DFT results

monoclinic N2O4 (#14) by optB86b-vdW → computed energy gap 2.60 eV
CaPb3Se4 (Cmmm) by DD-RSH-CAM+SOC → computed energy gap 0.31 eV
cubic HgF2 by r2SCAN → computed energy gap 1.50 eV
Ir2 La1 Y1 Zn1 (#59) by PBEsol → computed energy gap 0.00 eV
La2 O1 S2 (#14) by HSE06 → computed energy gap 3.33 eV
Fe1 O3 V1 (#161) by r²SCAN+U → computed energy gap 1.09 eV
HgInGa4Se8 (P-42m), -1% biaxial strain in the (001) plane by PBEsol → computed energy gap 0.00 eV
NiAs-type BeSe by HISS → computed energy gap 1.33 eV; vs experiment: BeSe (F-43m): band gap = 4.0 eV
Sc6CN2, (100) film, about 14 Å thick (on the ordered crystal's own axes) by HSE06 → computed energy gap 0.00 eV
N4 Np1 Sr4 (#12) by HSE06 → computed energy gap 0.13 eV
hexagonal-diamond Ge (P63/mmc), +1.6% biaxial strain in the (0001) plane by HSE06 (remark: doubtful: the run may have ended in a false, metastable or unconverged electronic or spin state) → computed energy gap 0.00 eV
Ge1 Se3 Te4 Y8 (#166) by r²SCAN+rVV10 → computed energy gap 0.00 eV
Ge6 Si3 Sn1 (#8), 4 GPa by DD-PBE0 → computed energy gap 0.64 eV
Cr1 N2 W1 (#25) by r2SCAN → computed energy gap 0.00 eV
delafossite CuRhO2 by DD-r²SCANH with spin-orbit coupling → computed energy gap 1.89 eV; vs experiment: band gap = 1.9 eV (3-layer polytype, powder, absorption edge in diffuse reflectance)
O14 P4 Sn3 Zn1 (#14) by HSE06 → computed energy gap 2.93 eV
Ta4AlC3 MAX phase by r2SCAN → computed energy gap 0.00 eV; vs experiment: band gap = 0 eV (β, metallic, no gap)
chalcopyrite AgGaSe2 (I-42d) by G0W0 with spin-orbit coupling → computed energy gap 1.46 eV; vs experiment: band gap = 1.7 eV (optical absorption edge)
Ba3 O6 W1 (#225), 5 GPa by HSE06 → computed energy gap 4.15 eV
As2 N1 Sr4 (#139) by HSE06 → computed energy gap 0.00 eV
Fe1 Ge1 Mn2 N1 (#123) by r2SCAN → computed energy gap 0.00 eV
Lu3GaAlN5 (I4mm), on the lattice of Sc3GaAlN5 by HSE06 (remark: doubtful) → computed energy gap 0.64 eV
Ag1 S2 Sc1 (#227) by HSE06 → computed energy gap 2.30 eV
Al4 In1 P2 Sb3 (#44) by HSE06 → computed energy gap 1.40 eV
Fe1 Hf2 Nb1 (#156) by r2SCAN → computed energy gap 0.00 eV
F10 Si3 (#5) by HSE06 → computed energy gap 3.26 eV
Np1 S4 Sn2 (#65) by HSE06 → computed energy gap 0.48 eV
Na2 O7 W2 (#64) by r2SCAN → computed energy gap 4.35 eV
As1 Ba1 Ca1 F1(101) slab (#129), d_slab = 8.4 Å by TASK (remark: doubtful: the cells may differ in a second way, such as a distortion that only some of them made, so their differences needn't come from the stated change) → computed energy gap 2.83 eV
Ge1 Pt1 Zr1 (#216), 3 GPa by rMGGAC → computed energy gap 1.21 eV
As2 Ni1 Pt1 Sc2 (#6) by r2SCAN → computed energy gap 0.36 eV
Fe1 O3 Sr1 (#20) by HSE06 → computed energy gap 1.01 eV; vs experiment: Fe1 O3 Sr1 (Pm-3m): band gap = 0.0 eV (film, ellipsometry)